Calculations on a (100)-oriented surface of Sc3Fe2Si3 (scandium iron silicide) [Cmcm] (Sc3Fe2Si3 termination above Sc3Fe2Si3) with DFT-r2SCAN yield an isotropic surface stress f (tensile positive) of 0.8 N/m.
With DFT-r2SCAN, we obtain for Zr6RhIn intermetallic [R-3] an average volume per atom of 21.4 Å^3/atom.
With DFT-r2SCAN, we obtain for Ca2Ru2Ga3 [C2/m] a reflectance (λ = 450 nm) of 41 %, a reflectance (λ = 550 nm) of 50 %, a reflectance (λ = 633 nm) of 54 % and a reflectance (λ = 650 nm) of 55 %.
With DFT-r2SCAN, we obtain for FeCo3 [P-1] an electron occupation of the 3d subshell per iron atom of 6.7, a DOS-weighted average of E − EF over occupied Fe 3d states of -3.25 eV, an electron occupation of the 3d subshell per cobalt atom of 7.7 and a DOS-weighted average of E − EF over occupied Co 3d states of -3.19 eV.
Calculations on CoGe(BO3)2 [R-3] with r²SCAN+U yield a local magnetic moment on Co of 2.66 Bohr magnetons.
Calculations on TiLi [P4/nmm] with PET-MAD-S 1.6 (machine-learned potential) yield a formation energy from the elements of 0.15 eV atom⁻¹.
Calculations on CaFe8In4V2O24 [C2] with r²SCAN+U yield an average volume per atom of 12.6 Å^3/atom.
Calculations on LaHfRh2 intermetallic [P4/mmm] with DFT-r2SCAN yield a formation energy from the elements of -0.79 eV atom⁻¹.
With DFT-r2SCAN, we obtain for In2STe2 [Imm2] an elastic Debye temperature θD of 159.0 K.
With DFT-HSE06, we obtain for Na2RuO4 [P21/c] a theoretical bandgap of 2.45 eV.
With r²SCAN + SOC, we obtain for electron transport in PdBr2 (palladium bromide) [C2/c] (remark: The undoped crystal's own electrons and holes change the coefficient by 10 μV/K or more up to 10¹⁹ per cm³ at 900 K, and the second set's often at heavier doping and lower temperature too. Those values hang on the gap, and on giving electrons and holes the same relaxation time. r2SCAN usually makes a gap too narrow. HSE06 gives these bands a gap of 1.84 eV) a maximum power factor per unit relaxation time (PF/τ) at 300 K of 11 ×10¹⁰ W/(m K² s), a maximum power factor per unit relaxation time (PF/τ) at 600 K of 33 ×10¹⁰ W/(m K² s) and a maximum power factor per unit relaxation time (PF/τ) at 900 K of 52 ×10¹⁰ W/(m K² s).
Calculations on Pd2AuAl2 intermetallic [P4/mbm] with DFT-r2SCAN yield an unscreened free-carrier plasma energy ħω_p of 6.00 eV, a lowest principal unscreened plasma frequency of 5.75 eV, a lowest plasmon energy of 15.31 eV, an αs (opaque sample) of 39 %, a light transmittance τv of a 10 nm layer of 24 % and a spectral width of the hyperbolic regime of 0.00 eV.
With DFT-r2SCAN, we obtain for MgAu5 intermetallic [C2/m] an imaginary part of the interband dielectric function at 3 eV of 8.6 and an imaginary part of the interband dielectric function at 5 eV of 4.5.
With r²SCAN+U, we obtain for CoZrRuO6 (cobalt zirconium ruthenium oxide) [P2_1/c] a max. atomic moment of 1.35 Bohr magnetons, a magnetisation μ0M of 0.00 T and an energy change from FM to the most stable non-FM ordering of -98 meV per magnetic atom.
Calculations on a S vacancy (VS) in CuScS2 (copper scandium sulfide) [P3m1] (1c position, (x, y, z) = (2/3, 1/3, 0.14)) with r²SCAN with HSE06 band edges (remark: further charges may be stable) yield a charge-state transition level (+2/0) referenced to the VBM of 0.66 eV and a charge-state transition level (+2/0) under the CBM of 1.23 eV.
With r²SCAN+rVV10, we obtain for K2NaLiSe2 (potassium sodium lithium selenide) [Ibam] a valence-band separation Ev1 − Ev2 of 0.00 eV.
With DFT-HSE06, we obtain for the (110) surface of Ag2TiO3 [C2/c] (ending in half a plane of Ag over O, from the bulk band edges) an E_vac − E_CBM of 3.54 eV.
Calculations on Fe3Ru4Ga intermetallic [Im-3m] with DFT-r2SCAN yield an average volume per atom of 13.1 Å^3/atom.
Calculations on Hf2Mn3Ga intermetallic [R-3m] (+0.5% equibiaxial strain in (0001)) with DFT-HSE06 (remark: without LO-TO splitting) yield a highest optical phonon frequency at Γ of 334 cm-1.
Calculations on Fe(TeO3)F [P2_1/c] with r²SCAN+U yield a mean phonon frequency ⟨ω⟩ for Fe atoms of 258 cm-1, a mean phonon frequency ⟨ω⟩ for Te atoms of 182 cm-1, a mean phonon frequency ⟨ω⟩ for O atoms of 427 cm-1 and a mean phonon frequency ⟨ω⟩ for F atoms of 291 cm-1.
Calculations on Tb2Nb3Ge4 (terbium niobium germanide) [Pnma] with DFT-r2SCAN yield a shortest Ge–Ge distance of 2.61 Å, a minimum niobium–germanium bond distance d_min of 2.63 Å and a minimum terbium–germanium bond distance d_min of 2.86 Å.
With GFN1-xTB (tight binding), we obtain for GeSi6C7 [Imm2] an average volume per atom of 11.4 Å^3/atom.
Measurements on Rb6Si10O23 (Amm2) find a volume of 15.73 Å³/atom (diffraction). Calculations on Rb6Si10O23 [Amm2] with DFT-r2SCAN yield an average volume per atom of 15.8 Å^3/atom.
With r²SCAN + SOC, we obtain for K2CuF4 (potassium copper fluoride) [Cmce] a magnetic polarization J (spin only) of 0.11 T.
With DFT-r2SCAN, we obtain for Ti2CuAl intermetallic [P4/mmm] (remark: With all its spins parallel, the crystal lies 3.8 meV per spin above this order in r2SCAN, which is far more than in the model. So its spins don't follow the model, and none of these values can be relied on) an average spin moment ms per Ti site including the moments it induces of 0.74 Bohr magnetons.
Calculations on C10H12INO6S [P1] with r²SCAN+rVV10 yield a mean Bader effective charge QB of C of 0.19 e, a mean Bader effective charge QB of H of 0.12 e, a mean Bader effective charge QB of O of -1.23 e, a mean Bader effective charge QB of N of -1.43 e, a mean Bader effective charge QB of S of 3.23 e and a mean Bader effective charge QB of I of 2.30 e.
With DFT-r2SCAN, we obtain for Sc3Ni2Cu intermetallic [P4/mmm] an imaginary part of the interband dielectric function at 0.5 eV of 37, an imaginary part of the interband dielectric function at 0.75 eV of 26, an imaginary part of the interband dielectric function at 1 eV of 15, an imaginary part of the interband dielectric function at 1.25 eV of 9.1, an imaginary part of the interband dielectric function at 1.5 eV of 5.7 and an imaginary part of the interband dielectric function at 2 eV of 5.7.
Calculations on a-SiAlOxNy (Si:Al = 59:41, O:N = 46:54) with r²SCAN with HSE06's shift (remark: a learned potential made the glass) yield a theoretical band gap energy by the Tauc method of 5.032 eV and a refractive index at 633 nm of 1.851.
In experiments on HfZn2 (Fd-3m), the Debye temperature is 289 K (calorimetric, low-temperature thermal measurement). Calculations on C15 HfZn2 with r²SCAN0 yield a θD of 383 K.
With DFT (LDA), we obtain for a neutral S vacancy (VS) (site 1 of 6) in Hg4S3Se [P3m1] (48 atoms per supercell) a theoretical highest occupied to lowest unoccupied eigenvalue gap of 0.017 eV.
Calculations on La2Rh5SnB2 (lanthanum rhodium tin boride) [P4/mbm] with DFT-r2SCAN yield a density of states at the Fermi energy of 0.31 per eV per atom.
Calculations on Pd4Pt4Cu intermetallic [I4/mmm] with DFT-r2SCAN yield a lightness in the CIE L*a*b* color space of 88, an a* (CIELAB colour) of 0.00, a CIELAB yellow-blue coordinate b* of 4 and a metric chroma C*ab of 4.